Crystal	Symmetry	System	lab value	Theory	Remark	Result
BeCo	Pm-3m	-	-	PBE	-	largest local spin magnetic moment μ_spin 0.367 μ_B
Co2SbAs5	C2/m, #12	-	-	PBE	-	energy relative to competing phases 35 meV/atom
InGaAsP3	P3m1, #156	-	-	r2SCAN	-	V/N 22.8 A^3/atom
Zn3F7	Cmmm, #65	-	-	r2SCAN+rVV10	-	E_f -2.30 eV/atom
SrS7O22	P1	-	-	r2SCAN+rVV10	-	minimum optical vibrational frequency 22 cm⁻¹; highest Γ-point phonon frequency including LO–TO splitting 1519 cm⁻¹; total hyperbolic bandwidth 490 cm⁻¹; lowest IR-active phonon frequency 101 cm⁻¹
Mg2Rh2Al	I4/mmm	(001) surface	-	RPBE	on (001), nearest to Mg	DFT-RPBE H2 dissociation barrier starting from the gas-phase molecule 1.10 eV; H2 dissociation TS energy (RPBE) 1.10 eV
coloradoite (mercuric telluride)	-	2 GPa	HgTe (F-43m) at ambient pressure: volume 33.70 Å³/atom (diffraction)	LDA	-	V/N 32.0 A^3/atom
YScAu2Sn2	P-4m2	-	-	r2SCAN+rVV10	-	theoretical density 9.01 g/cm³; energy relative to competing phases 12 meV/atom; cohesive energy of the solid 4.75 eV/atom
cesium vanadium trichloride	Pm-3m, #221	-	-	r2SCAN+rVV10	-	theoretical density 3.80 g/cm³; energy relative to competing phases 63 meV/atom; cohesive energy of the solid 3.96 eV/atom
AgV3Se6	P-31m, #162	non-spin-polarized	-	r2SCAN+rVV10	-	theoretical density 5.98 g/cm³; cohesive energy of the solid 4.08 eV/atom; N(EF) 0.745 per eV per atom
NaLuO2	P63/mmc	-	-	r2SCAN	-	E_f -3.03 eV/atom
purple plague (AuAl2)	Fm-3m, #225	-	volume 18.00 Å³/atom (diffraction)	WC	-	V/N 18.4 A^3/atom
GeSi2N4	Pm, #6	-	-	PBE	-	hole effective mass (harmonic mean over directions) 1.213 m₀
CuTh2Te6	Pm, #6	-	-	r2SCAN+rVV10	-	V/N 31.1 A^3/atom
NbS2Br2	C2/m, #12	-	-	optB86b-vdW	-	E_f -0.91 eV/atom
Si(CH2)–O–Si dimer capped with F (left) and CH3 (right) at a strain of +1%	-	-	-	PBE	-	E_strain + E_steric 1.07 eV per dimer
NaLi2Sb	Fm-3m	-	-	LDA	-	hole effective mass (harmonic mean over directions) 0.238 m₀
cubic niobium(IV) carbide	-	(001) biaxial strain, ε = -1.6%	unstrained NbC (Fm-3m): volume 11.16 Å³/atom (diffraction)	revPBE	-	V/N 11.1 A^3/atom
KLaBiScO6	F-43m, #216	-	-	r2SCAN	-	E_f -2.46 eV/atom
AgCuIn4	I422, #97	V(Cu)⁰ center, supercell size: 24 atoms, reference: pure elements	-	PET-OMat-S (machine-learned potential)	-	ΔEf 0.19 eV
KWO3	Pm-3m	-	-	PBE	-	theoretical density 7.26 g/cm³; energy relative to competing phases 26 meV/atom; cohesive energy of the solid 5.85 eV/atom; N(EF) 0.21 per eV per atom
Mo5Ni3P4	Pm, #6	-	-	r2SCAN	-	theoretical density 8.45 g/cm³; energy relative to competing phases 82 meV/atom; cohesive energy of the solid 5.11 eV/atom; N(EF) 0.62 per eV per atom
In2GaSbAs2	P3m1, #156	(11-20)-oriented surface, 4.4 Å thick film	-	PBE	-	surface EA 3.71 eV
CaMnSi2	Cmcm, #63	-	-	r2SCAN	-	theoretical density 3.41 g/cm³; energy relative to competing phases 35 meV/atom; cohesive energy of the solid 4.10 eV/atom; N(EF) 0.44 per eV per atom
AcAu	Cmcm	-	-	anisotropic Eliashberg theory in PBEsol	-	superconducting transition temperature from anisotropic Eliashberg theory 0.0 K
CrPdP	Pnma	-	-	PBE	-	magnetic moment per atom 1.00 Bohr magnetons per atom
LaRu3Ge2	P6/mmm	-	-	r2SCAN	-	V/N 17.5 A^3/atom
6H-perovskite Ba3LaRu2O9	-	-	-	r2SCAN	-	calculated min. direct gap 0.87 eV
GeBi2SeTe3	-	two-dimensional (2D) nanosheet, 2L, θ = 180°, Se atop Bi	-	LDA	doubtful: it includes the strain energy of another functional's geometry	binding energy per unit area between the two layers 0.238 J/m2
tin(IV) sulfide	-	two-dimensional (2D) nanosheet, two monolayers in the same orientation, sulfur above sulfur	-	PET-OMAD-S+D3(BJ) (machine-learned potential)	-	binding energy per unit area between the two layers 0.289 J/m2
SiB4P3	P-43m	-	-	r2SCAN	-	magnetic moment per atom 0.00 Bohr magnetons per atom
α-SnSe	Pnma	+1.2% biaxial strain in the (100) plane	unstrained SnSe (orthorhombic, distorted NaCl, Pnma): hole mass 0.15 m_e	PBEsol	-	hole effective mass (harmonic mean over directions) 0.269 m₀